Calculated properties

Task: estimate the vdW-DF2 result for zircon-type DyVO4.
Answer: bulk modulus 126 GPa
When it is measured, the bulk modulus is 140 GPa (from the elastic constants).

Task: estimate the a hydrogen-like model (on r2SCAN's band mass) result for interstitial Mg (Mg_i) in rhombohedral ZnIn4P4S (space group R3m, No. 160) (remark: a hydrogen-like estimate).
Answer: donor transition level below the conduction band minimum 0.01 eV and depth of the deepest CTL from the closest band edge 0.04 eV

Q: What does DFT (r2SCAN) give for tetragonal YSc2ZnO (space group P4/mmm, No. 123)?
A: The N(E_F) is 0.42 per eV per atom.

Q: What does DFT (PBEsol) give for Zr substituting for Hf in Sc4Hf3TaN8 (space group R-3m) (1 in 6)?
A: The density of states within about 0.4 eV of the Fermi energy is 0.257 states/eV per atom.

Q: What does DFT (r2SCAN) give for VMnP2 (space group Pmc21)?
A: The zz component of the V electric-field-gradient tensor in its principal axis system is -2.95 ×10²¹ V/m², the V-site field-gradient asymmetry parameter is 0.29, the absolute value of eQV_zz/h at the vanadium nucleus is 3.71 MHz, the highest-frequency V NQR line is 0.788 MHz, the zz component of the Mn electric-field-gradient tensor in its principal axis system is -2.98 ×10²¹ V/m² and the Mn-site field-gradient asymmetry parameter is 0.50.

Task: estimate the DFT (r2SCAN) result for monoclinic BaIn2Sn (space group P21/m, No. 11).
Answer: N(E_F) 0.36 per eV per atom

Q: What does HSEsol give for the (10-10) surface of rhombohedral Ni3Se2 (space group R32) (8.6 Å film)?
A: The work function is 5.2 eV.

Task: estimate the DFT (r2SCAN) result for Hf2NiGe (space group P21/m).
Answer: worst-axis resistivity scaling figure of merit ρ_0 × λ 21.8 ×10⁻¹⁶ Ω m²

Q: What does r2SCAN+rVV10 give for tetragonal La2AsTe (space group P4/mmm, No. 123)?
A: The ρ is 6.31 g/cm^3, the energy relative to competing phases is 76 meV per atom, the cohesive energy E_c is 5.32 eV atom⁻¹ and the DOS at E_F is 0.38 per eV per atom.

Q: What does r2SCAN+rVV10 give for Ba2ZnSb (space group Amm2)?
A: The bulk modulus is 29 GPa.

Task: estimate the r2SCAN+U result for triclinic Mn3Fe2Nb(PO4)6 (space group P1, No. 1).
Answer: n(P 3p) per atom summed over filled states 1.0, band center ε_3p − E_VBM of occupied P states -6.28 eV, n(O 2p) per atom summed over filled states 5.1 and band center ε_2p − E_VBM of occupied O states -4.13 eV

Q: What does r2SCAN + SOC give for holes in tetragonal Pr2O2Te (space group I4/mmm, No. 139)?
A: The peak thermoelectric power factor per relaxation time at room temperature is 43 ×10¹⁰ W/(m K² s), the peak thermoelectric power factor per relaxation time at 600 K is 87 ×10¹⁰ W/(m K² s) and the peak thermoelectric power factor per relaxation time at 900 K is 120 ×10¹⁰ W/(m K² s).